First-principles data

crystal	symmetry	system	theory	result	expt.
orthorhombic Ba1 Cr1 Cu2 S4	I222, orthorhombic	-	DFT-HSE06	computed direct band gap 1.31 eV	-
monoclinic B1 Cr2 O10 P1 V2	C2, monoclinic	-	DFT-HSE06	computed direct band gap 3.28 eV	-
monoclinic La1 Na3 Te6 Y2	C2/m, monoclinic	-	DFT-HSE06	computed direct band gap 2.43 eV; computed electronic band gap Eg with SOC included 1.61 eV; computed Eg^dir (with SOC) 2.30 eV	-
monoclinic Ag1 Br5 K1 Y1	C2/c, monoclinic	-	r2SCAN+rVV10	computed direct band gap 3.51 eV	-
monoclinic F8 Sb1 V1	C2, monoclinic	-	r2SCAN+rVV10	computed direct band gap 1.55 eV	-
tetragonal O6 Pb2 Th1 Zr1	P4bm, tetragonal	-	DFT-HSE06	computed direct band gap 3.71 eV; calculated density 8.17 g/cc; energy relative to competing phases 57 meV per atom	-
monoclinic N3 Na2 Np1	C2/m, monoclinic	-	DFT-r2SCAN	computed direct band gap 0.97 eV; computed electronic band gap Eg with SOC included 0.59 eV	-
monoclinic silicon(IV) oxide (SiO2)	C2/m, monoclinic	-	DFT-HSE06	computed direct band gap 8.48 eV	SiO2 (P42/mnm): optical gap = 8.75 eV (single crystal, 290 K, optical absorption threshold)
monoclinic O9 Se3 Te1	Cc, monoclinic	-	DFT-HSE06	computed direct band gap 3.70 eV; computed electronic band gap Eg with SOC included 3.66 eV; computed Eg^dir (with SOC) 3.70 eV	-
Zr3Pd4Sb4	I-42m	-	DFT-HSE06	computed direct band gap 1.36 eV; computed electronic band gap Eg with SOC included 0.90 eV; computed Eg^dir (with SOC) 1.31 eV	-
orthorhombic O6 Pb1 Ra1 Si2	Cmcm, orthorhombic	-	DFT-HSE06	computed direct band gap 5.52 eV; computed electronic band gap Eg with SOC included 4.87 eV; computed Eg^dir (with SOC) 5.27 eV	-
triclinic Ag1 Ca1 Te2	P1, triclinic	-	DFT-r2SCAN	computed direct band gap 0.30 eV	-
monoclinic ordered AgAlTe0.5S1.5	C2, monoclinic	-	DFT-HSE06	computed direct band gap 2.64 eV; computed electronic band gap Eg with SOC included 2.53 eV; computed Eg^dir (with SOC) 2.58 eV	-
monoclinic Cl4 Cs2 F2 Rh1	C2/m, monoclinic	-	DFT-HSE06	computed direct band gap 1.79 eV	-
cubic Co1 Li1 Si1 Ti1	F-43m, cubic	-	DFT-HSE06	computed direct band gap 2.42 eV	-
orthorhombic Ce1 Cs2 S3	Cmcm, orthorhombic	-	DFT-HSE06	computed direct band gap 2.29 eV; computed electronic band gap Eg with SOC included 2.15 eV; computed Eg^dir (with SOC) 2.15 eV	-
triclinic K2LiV5O14·5H2O	P-1, triclinic	-	DFT-HSE06	computed direct band gap 3.73 eV; computed electronic band gap Eg with SOC included 3.72 eV	-
CsCeCdSe3	Cmcm	on the r2SCAN+rVV10 structure	PBEsol-1/2	computed direct band gap 0.31 eV	band gap = 2.4 eV (orthorhombic)
CsCeF5	P21/c	-	DFT-r2SCAN	computed direct band gap 2.76 eV	-
triclinic Cr2 Li1 O6 Ti1	P1, triclinic	-	DFT-HSE06	computed direct band gap 2.07 eV	-
rhombohedral Ba2 La2 Mn1 O12 W2	R-3m, rhombohedral	-	DFT-HSE06	computed direct band gap 2.49 eV; computed electronic band gap Eg with SOC included 2.46 eV	-
w-boron nitride	P63mc, hexagonal	-	HSEsol	computed direct band gap 10.00 eV; calculated density 3.57 g/cc; energy relative to competing phases -1261 meV per atom	density = 3.48 g/cm³ (wurtzite, 300 K); BN (hexagonal (layered), P63/mmc): smallest direct gap = 6.42 eV (film, 300 K, photocurrent excitation spectroscopy)
CaEu2AsBr3	P4/mmm	-	DFT-HSE06	computed direct band gap 0.91 eV	-
cubic thorium diphosphate	-	-	DFT-HSE06	computed direct band gap 7.41 eV; computed electronic band gap Eg with SOC included 7.34 eV; computed Eg^dir (with SOC) 7.41 eV	-
Bi3InO6	Cmc21	-	r2SCANh	computed direct band gap 3.22 eV; computed electronic band gap Eg with SOC included 2.81 eV; calculated density 8.75 g/cc; energy relative to competing phases 94 meV per atom	-
orthorhombic F14 H2 Mg1 Sb2	Pnma, orthorhombic	-	DFT-HSE06	computed direct band gap 7.30 eV; computed electronic band gap Eg with SOC included 7.30 eV; computed Eg^dir (with SOC) 7.30 eV	-
Tl2SnCl4F2	C2/m	-	DFT-HSE06	computed direct band gap 4.53 eV; computed electronic band gap Eg with SOC included 3.98 eV; computed Eg^dir (with SOC) 4.48 eV	-
orthorhombic SrCuO2	-	-	DFT-HSE06	computed direct band gap 3.49 eV	band gap = 1.42 eV (single crystal, 300 K, polarized absorption)
triclinic Fe1 H4 K1 O14 P4	P-1, triclinic	-	DFT-HSE06	computed direct band gap 4.41 eV	-
Cu2MgSiSe2S2	C2	-	DFT-HSE06	computed direct band gap 2.49 eV	-
orthorhombic lead(II) zirconate (PbZrO3)	Pnma, orthorhombic	-	DFT-HSE06	computed direct band gap 3.72 eV; computed electronic band gap Eg with SOC included 3.37 eV; computed Eg^dir (with SOC) 3.39 eV	-
monoclinic As7 Ge4 In1 Rb2	Cm, monoclinic	-	DFT-HSE06	computed direct band gap 0.09 eV	-